Simulation summary

Q: What does PBE+D3(BJ) give for wurtzite BP (space group P6_3mc) (under 4 GPa)?
A: The calculated E_g (direct) is 2.756 eV.
When BP (F-43m) is measured, the smallest direct gap is 4.25 eV (film, photo- and electroreflectance).

Task: estimate the PBEsol+DMFT at 600 K with a fixed double counting result for KFeCoP2 (space group I-4m2) (double counting: fixed, kelvin: 600).
Answer: percentage of magnetic-ion-derived states at the poorer edge of the DMFT gap E_g, reported as 0 if E_g is zero or set by a wide band 0.0 %

Q: What does DD-RSH-CAM, with the vacuum from r²SCAN+rVV10 give for a (110)-oriented tetragonal In2TeO6 surface (space group P4_2/mnm)?
A: The E_vac − E_VBM (DD-RSH-CAM) is 10.17 eV and the depth of the DD-RSH-CAM conduction band minimum below the vacuum level is 6.26 eV.

Task: estimate the r2SCAN result for Ba2Cu3O4Br2 (space group I4/mmm).
Answer: calculated density 5.03 g/cm^3, E_coh per atom 4.37 eV/atom and DOS at the Fermi level 0.12 per eV per atom

Q: What does r2SCAN give for Al (space group Fm-3m)?
A: The density of states within about 0.2 eV of the Fermi energy is 0.358 states/eV per atom and the Fermi velocity averaged over the Fermi surface is 14.84 10⁵ m/s.

Task: estimate the r2SCAN result for PrAgBi2 (space group P4/nmm).
Answer: heat of formation -0.62 eV/atom

Q: What does r2SCAN give for Cs2Rb2(N3)3Br (space group Pn-3)?
A: The frequency of the highest optical mode at q = 0 neglecting LO–TO splitting is 2121 1/cm, the frequency of the most intense Raman mode in the 120–400 cm⁻¹ range is 128 1/cm, the dS/dΩ of the strongest Raman line within 120–400 cm⁻¹ is 295.0 10⁻⁹ per cm and steradian, the total Raman dS/dΩ (non-LO modes, 120–400 cm⁻¹) is 549.0 10⁻⁹ per cm and steradian and the Raman area ratio A_peak/A_total (strongest peak within 120–400 cm⁻¹ over full spectrum) is 23 %.

Q: What does PBE+D3(BJ) give for a nanosheet of rhombohedral ordered InSe0.5S0.5 (space group R3m) (2L)?
A: The cleavage energy is 0.30 J/m^2.

Task: estimate the HSE06+D3 result for tetragonal BiOCl (space group P4/nmm).
Answer: calculated minimum direct band gap 4.19 eV, calculated density 8.03 g/cm^3 and energy above the convex hull of competing phases -121 meV/atom
Experiment gives it a smallest direct gap of 3.5 eV (298 K, optical absorption) and a density of 7.72 g/cm³ (288 K).

Q: What does r2SCAN give for rhombohedral Lu2Ni6Zn11 (space group R-3m) (non-spin-polarized)?
A: The heat of formation is -0.30 eV/atom.

Q: What does r²SCAN+U, scaled to measurement give for rhombohedral Ba2CaC6O6N6 (space group R-3)?
A: The Mn²⁺ emission energy (r2SCAN+U) is 2.01 eV.

Task: estimate the PBE result for orthorhombic La2SeS2 (space group Pnma).
Answer: net magnetic moment μ 0.00 μ_B/atom